{"compound": "C13H9Cl2N5OS2", "space_group": "P-1", "method": "HSE06", "calculated Eg (direct) [eV]": 3.87, "calculated energy gap including spin-orbit interaction [eV]": 3.87}
{"compound": "A-site-ordered perovskite Co4Cu3YO12", "method": "r²SCAN+U", "electron effective mass [m0]": 2.30}
{"compound": "Cu2CoY8", "space_group": "C2/m, No. 12", "method": "r2SCAN", "stiffness coefficient c44 [GPa]": 31.8, "stiffness coefficient c55 [GPa]": 14.2, "stiffness coefficient c66 [GPa]": 33.9, "stiffness coefficient c15 [GPa]": 0.0, "stiffness coefficient c25 [GPa]": -0.5, "stiffness coefficient c35 [GPa]": -5.7}
{"compound": "Sr0.5Ca0.5ZrO3/BaTiO3 heterostructure, strained to PrScO3 (001)", "method": "a dielectric-dependent hybrid + spin-orbit coupling", "barrier height for holes going from Sr0.5Ca0.5ZrO3 to BaTiO3 [eV]": -0.865, "calculated Eg(Sr0.5Ca0.5ZrO3) [eV]": 6.005, "calculated Eg(BaTiO3) [eV]": 3.127}
{"compound": "Al2La3Mg", "space_group": "P4/mmm, No. 123", "method": "HISS", "electronic DOS in a window of about ±0.4 eV centered on the Fermi energy [states/eV per atom]": 0.516}
{"compound": "Zn2LiNaH6", "space_group": "C2/c, No. 15", "method": "r2SCAN", "formation energy relative to the convex hull [meV/atom]": 30, "E_coh [eV atom⁻¹]": 2.11, "density ρ [g/cm3]": 2.37}
{"compound": "CeBa2Li2Se5", "space_group": "C2/m, No. 12", "method": "r²SCAN+rVV10", "effective hole mass along a direction tilted 12° from the normal to the a–b plane [m0]": 0.91, "hole effective mass along the b axis [m0]": 3.0, "mh* (12° from a) [m0]": 3.7}
{"compound": "RuNbTa2", "space_group": "Fm-3m, No. 225", "method": "r2SCAN", "cell volume per atom [A^3/atom]": 16.6}
{"compound": "Zn6PtIr", "space_group": "Pmm2, No. 25", "method": "r2SCAN", "reflectance at a wavelength of 450 nm [%]": 50, "reflectance at a wavelength of 550 nm [%]": 56, "reflectance at a wavelength of 633 nm [%]": 63, "reflectance at a wavelength of 650 nm [%]": 64}
{"compound": "Co2LiF6", "space_group": "P42nm, No. 102", "method": "r²SCAN+U", "critical temperature for antiferromagnetic order [K]": 104, "TMF [K]": 165, "paramagnetic Curie–Weiss temperature [K]": -124, "spin wave (SW) bandwidth WSW [meV]": 30, "maximum spin wave speed c_max [km/s]": 6.9, "lowest magnon propagation speed [km/s]": 4.6}
{"compound": "hexagonal BiNa3", "space_group": "P63/mmc, No. 194", "method": "r²SCAN+rVV10", "calculated VBM–CBM gap [eV]": 0.28, "measured": "BiNa3 (P63/mmc): band gap 0.3 eV (film, 2 layers, 5 K, scanning tunnelling spectroscopy)"}
{"compound": "Cu2MgSiS4", "space_group": "Pmn21", "method": "LDA", "formation energy [eV atom⁻¹]": -0.78}
{"compound": "Al4Pu", "space_group": "Imma, No. 74", "method": "r2SCAN", "formation energy [eV atom⁻¹]": -0.32, "measured": "formation enthalpy -181 kJ/mol, or -0.3752 eV/atom"}
{"compound": "In3AgLa2", "space_group": "P3m1, No. 156", "system": "P = 6 GPa", "method": "PBEsol", "electronic DOS in a window of about ±0.2 eV centered on the Fermi energy [states/eV per atom]": 0.476}
{"compound": "NiCoGe2Si2", "space_group": "R3m, No. 160", "method": "LDA (VWN)", "electronic DOS in a window of about ±0.2 eV centered on the Fermi energy [states/eV per atom]": 0.237}
{"compound": "L21 CuNi2Sb", "system": "(110) facet, 8.3 Å thick film", "method": "HSE12s+SOC", "electronic DOS in a window of about ±0.2 eV centered on the Fermi energy [states/eV per atom]": 0.467}
{"compound": "MnEuOS", "space_group": "P63mc, No. 186", "method": "r²SCAN+U", "mean atomic spin moment of europium including its induced spin density [Bohr magnetons]": 6.97, "mean atomic spin moment of manganese including its induced spin density [Bohr magnetons]": 4.89}
{"compound": "AlMgLa3S7", "space_group": "P63, No. 173", "system": "Li-on-Mg substitution", "method": "r²SCAN with HSE06 band edges", "remark": "further charges may be stable", "number of unpaired spins in charge state 0": 1, "number of unpaired spins in charge state -1": 0.00}
{"compound": "C5H4N4O", "space_group": "C2/c, No. 15", "method": "r²SCAN+rVV10", "formation energy [eV atom⁻¹]": 0.07}
{"compound": "CdZn2Fe9", "space_group": "Cmmm, No. 65", "method": "TM", "remark": "doubtful", "net magnetic moment μ [Bohr magnetons per atom]": 0.85}
{"compound": "a-Ge0.22Te0.25Se0.53", "method": "r²SCAN+rVV10", "remark": "a learned potential made the glass", "specific heat capacity in the harmonic approximation at 100 K [J/(g K)]": 0.199, "specific heat capacity in the harmonic approximation at 150 K [J/(g K)]": 0.233, "specific heat capacity in the harmonic approximation at 200 K [J/(g K)]": 0.250, "specific heat capacity in the harmonic approximation at 250 K [J/(g K)]": 0.259, "specific heat capacity in the harmonic approximation at 300 K [J/(g K)]": 0.265, "specific heat capacity in the harmonic approximation at 400 K [J/(g K)]": 0.270}
{"compound": "Ag6Pd2Pt", "space_group": "C2/m, No. 12", "system": "(100) facet, 16.9 Å thick film", "method": "LDA", "vacuum work function [eV]": 4.64}
{"compound": "BiTl3Se3", "space_group": "R3m, No. 160", "method": "LDA", "remark": "doubtful: it includes the strain energy of another functional's geometry", "formation energy [eV atom⁻¹]": -0.27}
{"compound": "MgB", "space_group": "Fmmm, No. 69", "method": "r2SCAN", "spectral width of the hyperbolic regime [eV]": 1.03, "mean interband ε″ (800–2500 nm)": 35}